Computed values

SCAN run on C40 tantalum disilicide [P6_422, No. 181] finished: cell volume per atom = 14.3 Å3/atom [measured: volume 14.47 Å³/atom (diffraction)]
r2SCAN run on pyrite-type copper disulphide finished: E_form = -0.19 eV per atom
r2SCAN run on monoclinic Ge2 Pt2 Sr1(001) slab [P2_1/c, No. 14] finished: E_vac − E_F = 3.91 eV
AM05 run on cubic Al16 Ni7 Ti6 [Fm-3m, No. 225], v_Ni^{0} defect (site 1 of 2), 29-atom cell, from the pure elements (remark: doubtful: it includes the strain energy of another functional's geometry) finished: defect formation enthalpy ΔH_f = 1.74 eV
r2SCAN + spin-orbit coupling run on triclinic O10 Sn4 Ti1 [P-1, No. 2], free carriers (electrons) finished: thermopower S with 1e+18 carriers/cm³ at 900 K = -725 uV/K, thermopower S with 1e+19 carriers/cm³ at 900 K = -527 uV/K, thermopower S with 1e+20 carriers/cm³ at 900 K = -329 uV/K, thermopower S with 1e+21 carriers/cm³ at 900 K = -136 uV/K
PBEsol run on rhombohedral Al1 As7 Ga5 In1 [R3m, No. 160] finished: E_form = -0.30 eV per atom
r2SCAN run on orthorhombic Ge3 Li2 Pr2 [Cmcm, No. 63], v_Ge^{0} defect, site 8f at 0 0.06 0.57, Ge-rich finished: formation energy before geometry optimization = 2.10 eV
r2SCAN run on orthorhombic chromium monoboride finished: length of lattice vector a = 2.907 Å, b-axis lattice constant = 7.816 Å, c-axis lattice parameter = 2.913 Å [measured: a = 2.972, b = 7.865, c = 2.93 Å (powder, X-ray diffraction, on the paper's own axes)]
PBEsol run on Cd2GeTe4 [I-4] finished: calculated smallest direct gap = 0.447 eV
r2SCAN+rVV10 run on orthorhombic In2 Ir1 Sr1 [Cmcm, No. 63] finished: volumetric mass density = 8.89 g cm⁻³, formation energy with respect to competing phases = -30 meV/atom, cohesive energy E_c = 4.22 eV per atom, density of states at the Fermi level = 0.48 per eV per atom
r2SCAN run on orthorhombic Al1 Ga2 Y1 [Cmcm, No. 63] finished: interband contribution to ε_2 at 0.5 eV = 51, interband contribution to ε_2 at 0.75 eV = 46, interband contribution to ε_2 at 1 eV = 49, interband contribution to ε_2 at 1.25 eV = 55, interband contribution to ε_2 at 1.5 eV = 40, interband contribution to ε_2 at 2 eV = 31
r2SCAN+rVV10 shifted to the HSE06 gap run on monoclinic Mg(SCN)2·4H2O [P2_1/c, No. 14] finished: zero-frequency electronic refractive index = 1.68, ε_inf = 2.81, 589 nm refractive index = 1.71, long-wavelength Δn = 0.276, Δn at 589 nm = 0.304, Abbe's number = 30
r2SCAN+rVV10 run on trigonal Ge1 Sn1 Te3 [P-31m, No. 162], at 600 K finished: κ-weighted median phonon group velocity for transport along the most conductive direction = 1.1 km/s, median τ of heat-carrying phonons along the κ_max direction = 7.3 ps
r2SCAN run on Sc3AsS [Pnma] finished: magnetization M = 0.00 μB per atom
r2SCAN run on orthorhombic Al4 La3 Pd4 [Immm, No. 71] finished: principal EFG component V_zz at the Al site = 1.21 ×10²¹ V/m², EFG asymmetry parameter η at the Al site = 0.85, Al quadrupolar coupling magnitude = 4.29 MHz, highest pure quadrupole resonance frequency of aluminum = 1.16 MHz
r2SCAN run on YCo4B4 [P42/nmc] finished: average on-site force constant of Y = 177 N/m, average on-site force constant of Co = 227 N/m, average on-site force constant of B = 185 N/m
PBEsol run on orthorhombic In2 S4 Sn1 [Cmcm, No. 63], on the lattice of Sc2SnS4 finished: density of states within about 0.4 eV of the Fermi energy = 0.135 states/eV per atom
r2SCAN+U+rVV10 run on MnInIBr4 [C2/m] finished: d_NN(In–Br) = 2.46 Å, d_NN(Mn–Br) = 2.58 Å, d_NN(Mn–I) = 2.70 Å
EAM (force field) run on rhombohedral Mo2 Ti3 [R-3m, No. 166], -1% biaxial strain in the (0001) plane finished: E(ε) − E(0) = 3.396 meV/atom, mean biaxial stress (tension positive) = -3.247 GPa
r2SCAN+rVV10 run on CuAl2 (110)/YPt3 (111) interface finished: interfacial work of separation = 3.69 J m-2, shortest film–substrate distance = 2.46 Å, work function of CuAl2 minus that of YPt3 = 0.224 eV
r2SCAN + spin-orbit coupling run on cubic barium silicide [P4_332, No. 212], free carriers (electrons) (remark: The undoped crystal's own electrons and holes change the coefficient by 10 μV/K or more up to 10¹⁹ per cm³ at 300 K, up to 10²⁰ at 600 K and up to 10²¹ at 900 K, and the second set's often at heavier doping and lower temperature too. Those values, of which some even have their sign reversed, hang on the gap, and on giving electrons and holes the same relaxation time. r2SCAN usually makes a gap too narrow. HSE06 gives these bands a gap of 0.36 eV) finished: thermopower S with 1e+18 carriers/cm³ at 900 K = 101 uV/K, thermopower S with 1e+19 carriers/cm³ at 900 K = 95 uV/K, thermopower S with 1e+20 carriers/cm³ at 900 K = 13 uV/K, thermopower S with 1e+21 carriers/cm³ at 900 K = -167 uV/K
r2SCAN run on tetragonal Ir4 Pd1 Y5 [P4/mmm, No. 123] finished: modulus of rigidity = 37.9 GPa, elastic modulus (E) = 104 GPa, ν = 0.37, volumetric mass density = 10.8 g cm⁻³, bulk modulus = 128 GPa
PBEsol run on trigonal neodymium oxysulphide(10-11) slab [P-3m1, No. 164], 9.0 Å film finished: E_vac − E_VBM = 1.70 eV
PBEsol+DMFT run on rhombohedral Cu3 Ni3 S8 [R-3m, No. 166] finished: largest screened d-shell local moment in the paramagnetic phase = 0.159 Bohr magnetons, maximum equal-time d-shell moment = 1.138 Bohr magnetons
r2SCAN run on tetragonal Cu2 In1 S4 Sn1 [I-42m, No. 121] finished: ρ × λ (worst axis) = 68.9 ×10⁻¹⁶ Ω m²
AM05 run on rhombohedral Al1 O6 P1 Sc2 [R3, No. 146] (remark: doubtful: it includes the strain energy of another functional's geometry) finished: E_form = -2.77 eV per atom
EAM (force field) run on L12 Pt3Ag, +2% uniaxial strain along [110] finished: lowest optical phonon frequency at Γ (imaginary shown as negative) = 94.74 cm⁻¹
r2SCAN run on Sc3HfZr2N6 [C2/m] finished: Fermi-level density of states g(E_F) in the presence of SOC = 0.24 per eV per atom, SOC-corrected cohesive energy = 6.93 eV per atom
PET-MAD-S 1.6 (machine-learned potential) run on trigonal As1 Au2 Ca2 P1 [P3m1, No. 156], +1.8% shear strain between [0001] and [11-20] (remark: doubtful) finished: lowest optical phonon frequency at Γ (imaginary shown as negative) = 37.27 cm⁻¹
r2SCAN+D3(BJ)-ATM+SOC run on cubic Au1 Mo1 Zr2 [Fm-3m, No. 225] finished: cell volume per atom = 18.9 Å3/atom
r2SCAN run on CsTi8Ta8C8P4Se8 [P-6m2] finished: E_form = -1.05 eV per atom
r2SCAN run on Tb5Rh4Ge10 [P4/mbm] finished: Tb 5d PDOS per atom integrated over occupied states = 2.2, occupied Tb 5d band center relative to the Fermi level = -2.77 eV, Rh 4d PDOS per atom integrated over occupied states = 8.3, occupied Rh 4d band center relative to the Fermi level = -3.01 eV, Ge 4s PDOS per atom integrated over occupied states = 1.4, occupied Ge 4s band center relative to the Fermi level = -8.79 eV